Computed values

DFT-r2SCAN predicts that Sc5Sn2Bi2 [Cmce] has an unsigned on-site spin magnetic moment (Sc, w/ SOC) of 0.15 μ_B and a total spin moment (SOC included) of 1.15 μB per formula unit.
rVV10 gives S1 Se3 Sn1 Ta1 [No. 156] (+4.5% shear strain between [11-20] and [1-100]) a D(E) averaged from about 0.2 eV below to about 0.2 eV above EF of 0.419 states/eV per atom, a total energy per atom referenced to zero strain of 6.390 meV/atom and a τ_shear of 1.852 GPa.
r2SCAN+rVV10 predicts that Ag2 Ge1 Mn1 Te4 [No. 31] has a principal EFG component Vzz at the Ag site of -3.37 ×10²¹ V/m², an EFG asymmetry parameter η at the Ag site of 0.52, a principal EFG component Vzz at the Mn site of 1.24 ×10²¹ V/m², an EFG asymmetry parameter η at the Mn site of 0.23, a magnitude of the Mn quadrupole coupling constant of 9.92 MHz and a highest Mn NQR frequency of 2.95 MHz.
PET-MAD-S 1.6 (machine-learned potential) gives intermetallic ScTi2Al4 [No. 139] a minimum optical phonon frequency ω_min at the Γ point (imaginary modes negative) of 150.5 cm-1.
DFT-r2SCAN gives intermetallic Y2Rh4Ga3 [No. 64] a principal EFG component Vzz at the Y site of -3.29 ×10²¹ V/m² and an EFG asymmetry parameter η at the Y site of 0.37.
HSE06 + spin-orbit coupling gives ordered CuIn0.5Ga0.5Se2 [No. 82] an intrinsic thermopower at 600 K of -630 μV K⁻¹ and an intrinsic thermopower at 900 K of -401 μV K⁻¹.
r2SCAN+U predicts that the barium neptunium oxide Ba2Np2O7 [No. 74] has a total spin moment (SOC included) of 3.80 μB per formula unit.
DFT-r2SCAN gives the magnesium ruthenium oxide MgRu2O5 [No. 44] a maximum local magnetic moment of 0.99 μ_B, a saturation magnetization of 0.00 T, an unsigned degree of spin polarisation at EF of 0.00 % and an energy by which FM order is favored over the best competing order of -68 meV per magnetic atom.
DFT-r2SCAN gives the yttrium platinum gold germanide Y2Pt4AuGe3 [No. 115] an interband part of Im ε(ω) at a photon energy of 0.5 eV of 90, an interband part of Im ε(ω) at a photon energy of 0.75 eV of 47, an interband part of Im ε(ω) at a photon energy of 1 eV of 26, an interband part of Im ε(ω) at a photon energy of 1.25 eV of 20, an interband part of Im ε(ω) at a photon energy of 1.5 eV of 19 and an interband part of Im ε(ω) at a photon energy of 2 eV of 9.7.
DFT-HSE06 predicts that RbGd2F7 [Cmmm] has a theoretical bandgap energy of 8.5 eV.
r2SCAN+U gives the (11-20) facet of titanium vanadium oxide TiVO3 [No. 161] a specific surface energy of 1.6 J/m2.
r2SCAN+rVV10 predicts that a neutral vacancy on the W sublattice (site 1 of 3) in ordered W0.75Mo0.25S0.75Te1.25 [No. 1] (24-atom cell, from the pure elements) has an energy of formation of 3.0 eV.
DFT-r2SCAN predicts that the tin lead silicide Sn2Pb5Si [No. 156] has an atomic volume of 37 Å^3/atom.
DFT-r2SCAN predicts that Pd [Fm-3m] (-1.6% uniaxial strain along [111]) has an atomic volume of 15 Å^3/atom. Experiment gives unstrained Pd (Fm-3m) a volume of 14.75 Å³/atom (diffraction).
DFT-r2SCAN gives Pd6AuZn2 [P42/mnm] an optical reflectivity R at 450 nm of 56 %, an optical reflectivity R at 550 nm of 59 %, an optical reflectivity R at 633 nm of 62 % and an optical reflectivity R at 650 nm of 63 %.
DFT-HSE06 predicts that the cubic CdS(110)/InGaAs2(100) [zincblende (110)] interface, fit 3 (remark: this method missed its lab check) has a valence band offset (film relative to the substrate) of -1.55 eV and a conduction band offset (film relative to the substrate) of -0.03 eV.
DFT-r2SCAN gives intermetallic La5Cu2Ag [No. 140] a magnetic moment per atom of 0.3 Bohr magnetons per atom.
DFT-r2SCAN gives As2 Hf1 O8 Sr1 [No. 12] a principal EFG component Vzz at the Sr site of -7.15 ×10²¹ V/m², an EFG asymmetry parameter η at the Sr site of 0.72, a magnitude of the Sr quadrupole coupling constant of 52.8 MHz, a highest Sr NQR frequency of 8.41 MHz, a principal EFG component Vzz at the Hf site of -17.8 ×10²¹ V/m² and an EFG asymmetry parameter η at the Hf site of 0.34.
DFT-r2SCAN predicts that intermetallic Ni5AuZn4 [No. 123] has a Fermi-level density of states of 0.53 per eV per atom.
DFT-r2SCAN predicts that the niobium vanadium carbide NbVC2 [No. 166] has an elastic modulus c11 of 548 GPa, an elastic modulus c12 of 134 GPa, an elastic modulus c13 of 155 GPa, an elastic modulus c33 of 559 GPa, an elastic modulus c44 of 232 GPa and an elastic modulus c14 of 20.5 GPa.
DFT-r2SCAN gives AgBi2RuO6 [R3] a phonon contribution to the Helmholtz free energy (T = 50 K) of 50 meV/atom, a phonon contribution to the Helmholtz free energy (T = 100 K) of 46 meV/atom, a phonon contribution to the Helmholtz free energy (T = 200 K) of 31 meV/atom, a phonon contribution to the Helmholtz free energy (T = 298 K) of 7 meV/atom, a phonon contribution to the Helmholtz free energy (T = 600 K) of -107 meV/atom and a phonon contribution to the Helmholtz free energy (T = 1000 K) of -314 meV/atom.
DFT-r2SCAN predicts that CaIn2PbI6 [R3] has a theoretical bandgap energy of 2.8 eV.
r2SCAN + spin-orbit coupling predicts that holes in the valence band of C2 Li2 O4 [No. 14] has a Seebeck coefficient (1e+18 cm⁻³ doping, 600 K) of 849 μV K⁻¹, a Seebeck coefficient (1e+19 cm⁻³ doping, 600 K) of 651 μV K⁻¹, a Seebeck coefficient (1e+20 cm⁻³ doping, 600 K) of 452 μV K⁻¹ and a Seebeck coefficient (1e+21 cm⁻³ doping, 600 K) of 252 μV K⁻¹.
r2SCAN+rVV10 gives the rubidium yttrium neptunium sulfide Rb2YNpS4 [No. 10] a closest Y–S contact distance of 2.77 Å, a closest Np–S contact distance of 2.82 Å and a closest Rb–S contact distance of 3.29 Å.
DFT-HSE06 predicts that Bi1 Na2 Se3 Te1 Y1 [No. 6] has a formation energy per atom of -1.3 eV/atom.
HISS predicts that intermetallic ZnLaYAl [No. 216] has a minimum optical phonon frequency ω_min at the Γ point (imaginary modes negative) of 114.9 cm-1.
r2SCAN with HSE06 band edges predicts that a vacancy on the Zn sublattice in stannite-type Cu2ZnSiS4 (in the growth that favours it most) (remark: further charges may be stable) has a charge-state -1 formation energy (EF at the VB maximum) of 2.30 eV and a charge-state -2 formation energy (EF at the VB maximum) of 2.69 eV.
r2SCAN+rVV10 gives ReH7C2O5 [No. 2] a hole effective mass at 19° from the a axis of 14 m_e and an effective mass of holes at 18° to the c-axis of 29 m_e.
r2SCAN with HSE06 band edges predicts that a substitutional F impurity at the Se site in B1 O2 Se1 Y1 [No. 36] (in the growth that favours it most) (remark: further charges may be stable) has a charge-state +1 formation energy (EF at the VB maximum) of 0.03 eV.
r2SCAN+rVV10 gives BaBiSb [P3m1] a Fermi-level density of states g(EF) in the presence of SOC of 0.18 per eV per atom.
DFT-r2SCAN gives the yttrium ruthenium iridium silicide Y2RuIr3Si4 [No. 115] a free-carrier plasma frequency of 4.20 eV, a Fermi-surface rms average of vF of 5.15 ×10⁵ m/s, a product of electrical resistivity ρ and carrier mean free path λ of 15.4 ×10⁻¹⁶ Ω m², a minimum unscreened plasma frequency of 2.12 eV, a largest intraband plasma frequency of 4.92 eV and a resistivity × MFP along the best axis of 11.3 ×10⁻¹⁶ Ω m².
DFT-r2SCAN predicts that intermetallic MgTiPdPt [No. 216] has a Fermi-level density of states g(EF) in the presence of SOC of 0.72 per eV per atom.